DFT results

At the HSE06+SOC level, free carriers (electrons) in SrZrGeO₅ (space group C2/c) shows a Seebeck coefficient at 300 K and a carrier concentration of 1e+18 cm⁻³ of -409 μV K⁻¹, a Seebeck coefficient at 300 K and a carrier concentration of 1e+19 cm⁻³ of -218 μV K⁻¹ and a Seebeck coefficient at 300 K and a carrier concentration of 1e+20 cm⁻³ of -72 μV K⁻¹.

At the r2SCAN level, TiPd₆Pt (space group P4/mmm) shows a C11 of 317 GPa, a C12 of 108 GPa, a C13 of 176 GPa, a C33 of 254 GPa, a C44 of 93.2 GPa and a C66 of 32.9 GPa.

According to r²SCAN+rVV10, Ca₂PtAl (space group R3m) has an average Bader volume of Ca of 24.9 Å³, an average Bader volume of Pt of 49.6 Å³ and an average Bader volume of Al of 16.4 Å³.

At the r2SCAN level, a (101)-oriented Ni₄Ir₃ surface (space group I4/mmm) (outermost layer Ni, subsurface Ir, Ni, Ir, Ni and Ir) shows a Δz of surface Ni (positive away from the slab center) of -0.28 Å.

According to r2SCAN, Au2In3 (space group P63/mmc) has a density of states at the Fermi level of 0.36 per eV per atom.

According to r²SCAN+rVV10, a neutral Zr vacancy in Tl2Cu2Zr3Se8 (space group C2/m) (Zr-rich) has a formation energy E_f of 5.89 eV.

At the r2SCAN level, Cd2OSe (space group Cmc21) shows an average Bader charge of Cd of 1.04 e, an average Bader charge of O of -1.20 e and an average Bader charge of Se of -0.88 e.

At the r2SCAN level, LaIr₃Pd₂ (space group P6/mmm) shows a real part of the dielectric constant at a wavelength of 633 nm of -10 and an absorptive part ε_2 of the complex permittivity for 633 nm light of 26.

According to PBEsol, MgHgZnS3 (space group Cm) (remark: doubtful) has a static dielectric constant ε_0 of 10.8.

According to DD-RSH-CAM, Va_Se in ordered ZnTe₀.₂₅Se₀.₇₅ (space group P4̄3m) (remark: further charges may be stable) has a transition level (2+/0) above E_v of 1.32 eV, a transition level (2+/0) below E_c of 1.29 eV, a transition level (0/2-) above E_v of 2.14 eV and a transition level (0/2-) below E_c of 0.47 eV.

According to r²SCAN+U, CoMn(PO₄)₂ (space group P1) has a net magnetization of 0.17 μB/atom.

At the r2SCAN level, Y₄Rh₃ (space group R3̄m) shows a ⟨ε_2^inter⟩ (800–2500 nm) of 35.

At the r²SCAN+rVV10 level, Ba₆N₃H₂I (space group P3̄m1) shows a splitting of the top two valence bands of 0.01 eV.

At the r2SCAN level, B₂S₂O₉ (space group C2) (remark: signs depend on the cell's orientation) shows a nonlinear optical coefficient d16 of 0.97 pm/V, a nonlinear optical coefficient d23 of -0.84 pm/V, a nonlinear optical coefficient d14 of 0.49 pm/V and a nonlinear optical coefficient d22 of 0.06 pm/V.

According to r2SCAN, Mg₆WO₈ (space group Cmmm) has a net magnetization of 0.00 μB/atom.

At the SevenNet-0 (machine-learned potential) level, Ti₃NbIr₄Co₄ (space group Imm2) shows an ω_max(Γ) of the simulation cell of 206.6 cm^-1 and a formation energy referenced to the P63/mmc phases of NbIrCo and TiIrCo of -4.278 meV per atom.

At the r²SCAN+rVV10 level, Rb₂NaNbS₄ (space group Fddd) shows a cell volume per atom of 31.4 Å³ per atom.

At the HSE06 level, a random substitutional alloy of CuGa₀.₅Al₀.₅Te₂ (space group I4̄2d) shows a calculated energy gap including spin-orbit interaction of 1.55 eV and a calculated band gap bowing parameter of 0.46 eV. Measurements on CuAl0.5Ga0.5Te2 (alloy, I-42d) find a band gap of 1.65 eV (film, optical absorption).

According to HSE06, delta-Al₃Ni₂ (+0.75% shear deformation between [11̄00] and [0001]) has a near-Fermi-level density of states (DOS, window half-width ≈ 0.2 eV) of 0.203 states/eV per atom.

At the r2SCAN level, TaMo₂ (space group Cmcm) shows a wavenumber of the lowest-lying optical phonon at the Brillouin zone centre (negative if imaginary) of 118.2 cm^-1.

At the r²SCAN+U+rVV10 level, CsKCoI₄ (space group P2₁/m) shows a net magnetization of 0.00 μB/atom.

At the r²SCAN+rVV10 level, Y₄SbAsTe₂ (space group P2/m) shows a bandwidth of hyperbolic dispersion of 0.00 eV and a ⟨ε_2^inter⟩ (800–2500 nm) of 5.2.

According to r2SCAN, FeIr2Be (space group Fm-3m) has a shear modulus μ of 129 GPa and an elastic modulus of 334 GPa.

At the r²SCAN+rVV10 level, TlOsH2Br8 (space group C2/m) shows an electron DOS mass m_de of 2.1 mₑ, a conduction band effective density of states N_c at 300 K of 7.6e+19 per cm³, an E(next same-spin CB) − E(lowest CB) of 0.08 eV, a hole effective mass m_p* of 1.0 mₑ, a valence-band density-of-states effective mass of 3.7 mₑ and a VB effective density of states at 300 K of 1.8e+20 per cm³.